Calculated properties

monoclinic Au5Pd2La4 [P2/m] by r²SCAN -> EFG V_zz (Pd) 14.3 ×10²¹ V/m², Pd-site field-gradient asymmetry parameter 0.81, absolute value of the nuclear quadrupole coupling constant of palladium 229 MHz, highest Pd NQR frequency 62.5 MHz
orthorhombic ZrSrO3 [Pnma], ε_[100] = -1.2%, uniaxial by rigid-ion Morse (force field) -> cell volume per atom 14.0 Å³/atom; vs experiment: unstrained ZrSrO3 (Pnma): volume 13.79 Å³/atom (diffraction)
orthorhombic ScLa2SbO7 [Imma], hole-type charge carriers by r2SCAN + SOC -> thermoelectric power at 900 K and a carrier density of 1e+18 cm⁻³ 735 uV/K, thermoelectric power at 900 K and a carrier density of 1e+19 cm⁻³ 537 uV/K, thermoelectric power at 900 K and a carrier density of 1e+20 cm⁻³ 340 uV/K, thermoelectric power at 900 K and a carrier density of 1e+21 cm⁻³ 158 uV/K
triclinic C15H10N2O [P-1] by r2SCAN+rVV10 shifted to the HSE06 gap -> energy at which direct absorption first reaches 1 per micrometre 3.95 eV, calculated absorption threshold measured from the band-gap energy 0.07 eV, energy at which direct absorption first reaches 10 per micrometre 4.01 eV, coefficient of direct absorption for 589 nm light 0.00 per μm, theoretical maximum power conversion efficiency of a 0.5 μm thick solar cell from direct absorption 0.1 %
Si3Ge(110) [P-4m2] [diamond structure (100)]/ZnO(11-20) [P63mc] interface by r2SCAN+rVV10 with HSE06 band edges -> valence band offset (Si3Ge relative to ZnO) 2.18 eV, conduction band offset (Si3Ge relative to ZnO) 0.487 eV
hexagonal PdRaO3 [P63mc], neutral Pd vacancy (VPd), calculated in a cell of 30 atoms by PBEsol (remark: doubtful: the moment doesn't fit the electron count, so bands are partly filled on this k-mesh) -> net spin magnetic moment per cell 3.844 μB, largest on-site spin moment 0.422 μB
4H hexagonal perovskite CrBaO3 by r2SCAN+U -> magnetization M 0.40 μ_B/atom
trigonal Ca3SSe2 [P-3m1] by r²SCAN -> minimum optical phonon frequency ω_min at the Γ point (imaginary modes negative) 99.02 cm^-1, orientation-averaged phonon thermal conductivity at room temperature 8.926 W/(m K), κ_L (⊥ c, 300 K) 9.344 W/(m K), lattice thermal conductivity κ_L along c at room temperature 8.089 W/(m K), orientation-averaged phonon thermal conductivity at room temperature for isotopically pure material 9.466 W/(m K)
monoclinic K2CeP2O8 [P21/c] by r2SCAN shifted to the HSE06 gap -> energy at which direct absorption first reaches 1 per micrometre 3.13 eV, calculated absorption threshold measured from the band-gap energy 0.01 eV, energy at which direct absorption first reaches 10 per micrometre 3.20 eV, coefficient of direct absorption for 589 nm light 0.00 per μm, theoretical maximum power conversion efficiency of a 0.5 μm thick solar cell from direct absorption 3.2 %
triclinic AlH5C6OCl2 [P-1] by r2SCAN+rVV10 -> pressure derivative of the band gap -171 meV/GPa, calculated derivative of the band gap with respect to ln V 1.95 eV, calculated derivative of the smallest direct gap with respect to ln V 1.72 eV, hydrostatic bulk modulus 11.4 GPa
Sc14HfNb [Amm2] by r²SCAN -> average volume of scandium atoms by Bader partitioning 20.9 Å³, average volume of hafnium atoms by Bader partitioning 40.8 Å³, average volume of niobium atoms by Bader partitioning 45.1 Å³
Zn2GaO2N [Cmc21], at 600 K by r²SCAN -> phonon thermal conductivity 16 W/(m K), lattice thermal conductivity without isotope scattering 16 W/(m K), polycrystalline lattice thermal conductivity (100 nm grain size) 8.5 W/(m K), phononic thermal diffusivity 4.8 mm²/s, isochoric volumetric heat capacity 3.29 MJ/(m³ K), specific-heat-weighted anharmonic phonon linewidth in percent of frequency 2.3